DFT results

crystal; space group; system; lab value; theory; remark; result
KSr2O6I; R-3; -; -; SevenNet-l3i5 (machine-learned potential); -; lowest zone-centre optic mode frequency (negative when imaginary) 98.83 cm⁻¹
Mg10Ag3Ga3; P-62m; -; -; r2SCAN meta-GGA; metallic, and in good metals electrons carry most of the heat; "K/G 1.62; longitudinal wave speed c_L 4.81 km s⁻¹; shear wave velocity 2.80 km s⁻¹; average speed of sound 3.10 km s⁻¹; Θ_D 341 K; minimum lattice thermal conductivity κ_min 0.79 W/mK"
YAlCl6; C2; (001) plane strained biaxially by -2%; -; HSE06+BSE; -; "binding energy of the lowest zero-momentum exciton 1.349 eV; excitation energy of the lowest-lying bright excitonic state 4.841 eV; RI at 589 nm (incl. excitons) 1.903"
Ge2ON2(110)/InN(10-10) junction; -; -; -; r2SCAN+rVV10; -; "ideal work of separation (W_sep) 1.71 J/m²; shortest interfacial contact distance 1.85 Å; dipole-induced potential shift at the interface 0.42 eV"
tin telluride; Cmcm; -; SnTe (Fm-3m): volume 31.55 Å³/atom (diffraction); r2SCAN+rVV10; -; average volume per atom 31.7 A^3/atom
Cu3AmS3; P-31m; -; -; r2SCAN meta-GGA; -; "unscreened plasma frequency 1.81 eV; root mean square (RMS) electron velocity on the Fermi surface 2.14 ×10⁵ m/s; interconnect figure of merit ρλ 34.6 ×10⁻¹⁶ Ω m²; minimum plasma frequency 1.74 eV; max. plasma freq. 1.94 eV; best-axis ρλ 29.6 ×10⁻¹⁶ Ω m²"
Tc2O2F3; C2/c; -; -; r2SCAN meta-GGA; -; ΔH_f -2.04 eV/atom
BaSrAl4O8; P-31m; -; -; r2SCAN meta-GGA; -; "in-plane electron effective mass m*_ab 0.43 m_0; c-axis electron effective mass 0.42 m_0"
La3YO; Pm-3m; 0.5 GPa; -; r2SCAN meta-GGA; -; lowest zone-centre optic mode frequency (negative when imaginary) 87.43 cm⁻¹
SrHg7Zn24Se32; Cm; -; -; HSEsol; -; ΔH_f -0.76 eV/atom
Hf4AuInN2; P-6m2; -; -; r2SCAN meta-GGA; -; "elastic modulus c11 297 GPa; elastic modulus c12 93.0 GPa; elastic modulus c13 117 GPa; elastic modulus c33 299 GPa; elastic modulus c44 96.9 GPa"
CaIrF6; C2/m; -; -; r2SCAN+rVV10; -; "hole mass m_h at 5 degrees from [101] 19 m_0; hole mass m_h at 9 degrees from [10−1] 42 m_0"